Computed values

Compound; Symmetry; Case; Method; Remark; low-frequency dielectric constant; measured
rhombohedral Sc2In2AlN5 (scandium indium aluminum nitride); R3m; pressure: 2 GPa; PBEsol; -; 36.5; -
LaYO4; Cm; -; PBEsol; -; 14.7; -
rhombohedral MgGeS2; R-3m; -; PBEsol; doubtful; 83.0; -
cubic HfSiO4; F-43m; +1.2% [110] uniaxial strain; r²SCAN; -; 3.7; unstrained HfSiO4 (I41/amd): static permittivity = 9.71 (powder, LCR meter at 1 MHz)
monoclinic Ba6PtS5 (barium platinum sulfide); C2/m; -; r2SCAN and r2SCAN+rVV10; -; 13.1; -
cubic MgTe (magnesium telluride); F-43m; +4.5% shear deformation between [001] and [110]; PBEsol; -; 8.0; unstrained MgTe (β, wurtzite, P63mc): static permittivity = 6.1
monoclinic SrTa2O6 (strontium tantalum oxide); C2/m; -; r²SCAN; -; 12.2; SrTa2O6 (phase not stated): static permittivity = 110
MgZn3O4; Pm-3m; -; r²SCAN; -; 19.5; -
tetragonal MgFe3Cr8O16 (magnesium iron chromium oxide); P-4m2; -; r2SCAN+U and HSE06; -; 12.8; -
monoclinic KFeSe2 (potassium iron selenide); C2/c; -; r2SCAN+rVV10 and HSE06; -; 8.7; -
orthorhombic Sr2La2O5 (strontium lanthanum oxide); Cmce; -; r²SCAN; -; 30.1; -
monoclinic Ba6S5Te; C2/m; +4.5% shear deformation between [001] and [010]; PBEsol; -; 16.3; -
monoclinic NiMnSc2O6 (nickel manganese scandium oxide); P2_1/c; -; r2SCAN+U, with HSE06's ε∞; -; 20.2; -
CaIr2P2; P3221; -; r²SCAN; -; 44.8; -
Zn2TaN3; Cmc21; -; HSE06; -; 11.8; -
CsYSe2; P-3m1; -; PBEsol; -; 13.3; -
monoclinic Li4H2O2BrCl; Pm; -; r²SCAN; -; 12.3; -
monoclinic Ga2Te3 (gallium telluride); Cc; -; r2SCAN and r2SCAN+rVV10; -; 13.2; -
2H-AgAlO2; -; +1.5% biaxial strain in (11-20), no Poisson relaxation; r²SCAN; -; 10.2; -
monoclinic Na2LaBiTeS3; Pm; +0.5% [001] uniaxial strain; PBEsol; -; 24.5; -
orthorhombic Sr3Al2N4 (strontium aluminum nitride); Pnna; -; r²SCAN; -; 20.2; -
cubic HoNiSb (holmium nickel antimonide); F-43m; -; r²SCAN; -; 19.7; -
trigonal WMo3Se2S6; P3m1; -; r2SCAN and r2SCAN+rVV10; -; 12.0; -
alpha-TeO2; P4_12_12; -; r²SCAN; -; 21.2; static permittivity = 23.44 (single crystal)